r2SCAN+rVV10 run on Y4Ru3Cl2 in I4/mmm, tetragonal finished: net magnetic moment μ = 0.00 μB/atom
PBE0 run on HgICl in Pmc21 finished: electronic band gap at the PBE0 level = 2.93 eV
DFT (PBEsol) run on Nb2V2CN3 in Imm2, orthorhombic finished: a-axis lattice constant = 2.867 angstrom, b = 10.97 angstrom, cell length c = 4.932 angstrom, crystal density = 7.313 g cm⁻³, mean nearest-neighbour distance = 2.102 angstrom, smallest interatomic separation = 2.088 angstrom
r2SCAN+rVV10, for the best-conducting or the mean polarisation run on LuGe3 in Cmcm finished: lowest plasmon energy for the most conductive or the average polarisation = 16.89 eV
DFT (PBEsol) run on CuAuSn in I4/mmm, tetragonal finished: mean density of states in a window of roughly ±0.2 eV centred on E_F = 0.297 states/eV per atom, polycrystalline shear modulus in the Voigt-Reuss-Hill approximation = 34.23 GPa, isotropic Young's modulus in the Voigt–Reuss–Hill (VRH) scheme = 92.98 GPa, elastic stiffness constant C11 = 142.5 GPa, elastic stiffness constant C12 = 79.15 GPa, elastic stiffness constant C13 = 93.37 GPa
r2SCAN meta-GGA run on ScZrP2 in P4/mmm, tetragonal finished: cell volume per atom = 18.6 A^3/atom
r2SCAN+rVV10 run on K4BeP2 in R-3m, rhombohedral finished: total (electronic + ionic) dielectric constant = 7.6
HSE06 hybrid DFT run on YAu3F6 in P-31m, trigonal finished: computed E_gap = 2.17 eV
PET-MAD-S 1.6 (machine-learned potential) run on VMoC in I-4m2, tetragonal finished: lowest zone-center optical phonon frequency (negative if imaginary) = 143.7 cm⁻¹
r2SCAN meta-GGA run on Ag2RaGeS4 in I-42m, tetragonal finished: crystal density = 5.45 g cm⁻³, energy relative to the most stable decomposition products = -28 meV per atom, cohesive energy (E_coh) = 3.77 eV atom⁻¹
r2SCAN meta-GGA run on KSmB4O8 in P21212, orthorhombic (remark: 4f levels left out) finished: computed minimum direct energy gap = 5.68 eV
r2SCAN+rVV10 run on FeTcI6 in Pm finished: crystal density = 5.19 g cm⁻³, energy relative to the most stable decomposition products = 22 meV per atom, cohesive energy (E_coh) = 2.78 eV atom⁻¹
r2SCAN+rVV10 run on SrHgTe2 in R3m, rhombohedral finished: cell volume per atom = 37.0 A^3/atom
HSE06 hybrid DFT run on Na2CuAlP2 in P-4m2, tetragonal finished: computed minimum direct energy gap = 1.50 eV
r2SCAN meta-GGA run on Ti36Al20N21 in P3m1, trigonal finished: formation energy per atom = -1.31 eV atom⁻¹
r2SCAN meta-GGA run on MnNiAs in Pnma, orthorhombic finished: largest local moment = 3.87 μ_B, μ_0M = 1.10 T, absolute spin polarisation at the Fermi level = 46 %, energetic preference for ferromagnetism over the lowest-lying alternative ordering = 48 meV per magnetic atom
r2SCAN+U run on Ac2NiTcO6 in P21 finished: net magnetic moment μ = 0.00 μB/atom
r2SCAN meta-GGA run on Rb5Hf2Cl13 in C2/m, monoclinic finished: formation energy per atom = -2.26 eV atom⁻¹
r2SCAN+U run on V3Mo2O6 in C2/m finished: formation energy per atom = -1.98 eV atom⁻¹
r2SCAN+rVV10 run on ordered BaTe0.5Se1.5 in P21, monoclinic finished: formation energy per atom = -1.57 eV atom⁻¹
PET-OMAD-S (machine-learned potential) run on AlB2-type LuB2 finished: cell volume per atom = 10.9 A^3/atom [experiment: volume = 11.26 Å³/atom (diffraction)]
RPBE run on SrSe7O15 in Pm, monoclinic, compare: mixture finished: GGA-RPBE atomic volume = 25.83 A^3/atom, RPBE formation energy = -0.820 eV atom⁻¹
r2SCAN+D3 run on MgF2 in I41/amd, tetragonal finished: crystal density = 2.91 g cm⁻³ [experiment: MgF2 (P42/mnm): density = 3.18 g/cm³ (Irtran 1)]
DFT (PBEsol) run on rock-salt HfN in Fm-3m finished: elastic stiffness constant C44 = 125.5 GPa, Poisson's ratio (Hill) = 0.255, polycrystalline P-wave velocity = 6.082 km/s, polycrystalline transverse sound velocity = 3.490 km/s, Debye characteristic temperature from elastic data = 513.2 K [experiment: C44 = 150 GPa (rock salt), Poisson's ratio = 0.25 (cubic), Debye temperature = 291 K (NaCl type, 298 K, diffraction, X-ray Debye-Waller factors)]